When ScZrAsP (P4/mmm) is calculated with r2SCAN, the volume is 19 Å³ per atom. When Ta2NbVN4 (Pmm2) is calculated with HSE06, the volume is 10 Å³ per atom. When Ga3Al2AsSb4 (Imm2) is calculated with HSE06, the volume is 28 Å³ per atom. We ran HSE06 on SrSbO3 (C2/m) and found that its volume is 14 Å³ per atom. We ran r2SCAN on Zn3Al5 (P4/mmm) and found that its volume is 15 Å³ per atom. We ran r²SCAN+rVV10 on C6H12N10O3 (P-1) and found that its volume is 9 Å³ per atom. Measurements on it find a volume of 9.40 Å³/atom (296 K, diffraction). We ran r2SCAN on Y(CO3)2 (I-42d) and found that its volume is 12 Å³ per atom. We ran AM05 on BaRhAl2 (R-3m) and found that its volume is 24 Å³ per atom. We ran r2SCAN on Ag2AlGaO4 (P2/m) and found that its volume is 11 Å³ per atom. We ran PBEsol on MgScCuTe3 (P21/m) and found that its volume is 25 Å³ per atom. When Ca2Ag2CuNi7 (Pm) is calculated with r2SCAN, the volume is 14 Å³ per atom. When ZrPd6Al5 (Cmmm) is calculated with r2SCAN, the volume is 15 Å³ per atom. We ran r²SCAN+D3(BJ) on SnTeS4 (P-1) (under biaxial strain of -1% in the (100) plane) and found that its volume is 24 Å³ per atom. When RbNaLaBr5 (C2/c) is calculated with r²SCAN+rVV10, the volume is 38 Å³ per atom. We ran r2SCAN on Cu2GaBO4 (I-4) and found that its volume is 10 Å³ per atom. When Ca4S3 (R-3m) is calculated with PET-OMat-S (machine-learned potential), the volume is 26 Å³ per atom. When Al2CoRh3Ni2 (Fmmm) is calculated with PET-OMat-S (machine-learned potential), the volume is 13 Å³ per atom. We ran r2SCAN on Mn2AuC (C2/m) and found that its volume is 12 Å³ per atom. We ran PBEsol on K2VBr6 (Fm-3m) and found that its volume is 29 Å³ per atom. When Rb2TiF5 (Immm) is calculated with r2SCAN, the volume is 19 Å³ per atom. When Co5SbTe2 (I4/mmm) is calculated with rVV10, the volume is 18 Å³ per atom. When La4Cu2O (I4/mmm) is calculated with r²SCAN+rVV10, the volume is 25 Å³ per atom. We ran HSE06 on InAl3Sb4 (Pmm2) and found that its volume is 31 Å³ per atom. We ran MACE-MPA-0 (machine-learned potential) on cesium tantalate (CsTaO3) (Pm-3m) and found that its volume is 14 Å³ per atom.